First-principles data

1. C10H8N6Se2Zn in Cmce: r²SCAN+rVV10 hole mass (along c) 2.9 m_e, hole mass (along a) 14 m_e, hole mass (along b) 22 m_e
2. BiMnSe5Sn2 in Cmc21: r²SCAN+rVV10 sizes of spin moments (with spin-orbit coupling, Mn) 3.90 μB, net spin moment (with spin-orbit coupling) 4.05 μB per formula unit
3. spinel magnesium gallate: HSE06 hybrid DFT complexity factor of the electrons in HSE06 1, electron mass in HSE06, in the lightest direction 0.31 mₑ, electron mass in HSE06, in the heaviest direction 0.31 mₑ, least vertical distance from the electrons' band to the next, near its edge, in HSE06 2.88 eV, assured complexity factor of the electrons in HSE06 1, assured density-of-states mass of the electrons in HSE06 0.31 mₑ
4. Sr3Ir8B6 in Fmmm: r2SCAN meta-GGA permittivity at 633 nm (ε1) 6.4, permittivity at 633 nm (ε2) 19
5. Ca4O5Zn in I4: r2SCAN meta-GGA electrons per atom (filled shells, Zn 3d) 10, band centre from the valence band top (filled shells, Zn 3d) -4.52 eV, electrons per atom (filled shells, O 2p) 5.4, band centre from the valence band top (filled shells, O 2p) -1.19 eV
6. I4/mcm AgAuF4(112) on R-3m TlErS2(0001): r²SCAN+rVV10 with HSE06 band edges (remark: 4f levels left out) valence offset (film less substrate) -1.98 eV, conduction offset (film less substrate) -1.49 eV
7. KZr2(PO4)3 in R-3c: r2SCAN meta-GGA energy above hull 0.0 meV/atom, cohesive energy 6.11 eV/atom, density 3.15 g/cm³; vs measured: density 3.22 g/cm³ (single crystal, X-ray density, X-ray diffraction)
8. Y3In11 in Immm: r2SCAN meta-GGA permittivity at 633 nm (ε1) -13, permittivity at 633 nm (ε2) 28
9. mercuric telluride in P42/mnm: GGA-PBEsol volume 36.5 Å³/atom; vs measured: HgTe (F-43m): volume 33.85 Å³/atom (diffraction)
10. Ni2TaZn in P4/mmm: r2SCAN meta-GGA formation energy -0.23 eV/atom
11. strontium fluoroberyllate in I41/amd: r2SCAN meta-GGA density 3.48 g/cm³, energy above competing phases 28 meV/atom, cohesive energy 5.40 eV/atom
12. B2Fe5MnNb2 in P4/mbm: r2SCAN meta-GGA resistivity times mean free path along worst axis 21.6 ×10⁻¹⁶ Ω m²
13. O7P2VZn in P21/c: r²SCAN+U gap slope with pressure -4.4 meV/GPa, computed gap slope with log volume 0.56 eV, computed least direct gap slope with log volume 0.56 eV, log moment slope with log volume 0.06, hydrostatic bulk modulus 129 GPa
14. Cl6CrNaTl2 in P-3m1: r²SCAN+SOC largest spin moment on one atom 2.944 μB, largest orbital moment on one atom, in size 0.017 μB
15. NiRhY in Imma: r2SCAN meta-GGA colour CIELAB (L*) 81, colour CIELAB (a*) -1, colour CIELAB (b*) 1, colour CIELAB (C*) 2
16. Pb2ZnS2Se in Cmc21, -1% biaxial strain in the (001) plane: PET-OMAD-S (machine-learned potential) volume 27.5 Å³/atom
17. Cu3GaIn2Se6 in C2, Sn replacing In (Sn_In), 2b position, fractional coordinates 0, 0.75, 0.5, optimal growth conditions for forming the defect: r²SCAN with HSE06 band edges formation energy with Fermi level at valence band top (charge +1) -0.24 eV, formation energy with Fermi level at valence band top (charge 0) 0.70 eV, formation energy with Fermi level at valence band top (charge -1) 1.99 eV
18. Cr6Ge6Nb in P6/mmm: GGA-PBEsol density of states within about 0.4 eV of the Fermi level 0.966 states/eV per atom
19. MgRaSi in P4/nmm: r2SCAN meta-GGA absorption of a small sphere in water (400 to 700 nm) 11 μm²/μm³, absorption of a small sphere in water (700 to 1350 nm) 1.7 μm²/μm³
20. BeSSe5Zn5 in Pm, at p = 1 GPa: r2SCAN meta-GGA volume 21.0 Å³/atom
21. Ac2OTe2 in Ibam: r²SCAN+rVV10 volume 30.7 Å³/atom
22. CdZnGeSe4 in I-4, (121) surface: r2SCAN meta-GGA surface energy 0.38 J/m2
23. ordered Mg0.25Cd0.25Zn0.5O in I-42m, at 300 kelvin: r2SCAN meta-GGA lattice thermal conductivity 14 W/(m K), isotopically pure lattice thermal conductivity 15 W/(m K), lattice thermal conductivity in 100 nm grains 7.1 W/(m K), lattice thermal diffusivity 5.5 mm²/s, isochoric heat capacity 2.58 MJ/(m³ K), heat capacity weighted anharmonic linewidth percent of frequency 1.1
24. Fe4NbTi in P-3m1: r2SCAN meta-GGA largest atomic moment 2.65 μB, magnetisation 1.15 T, size of the spin polarisation at Fermi level 31 %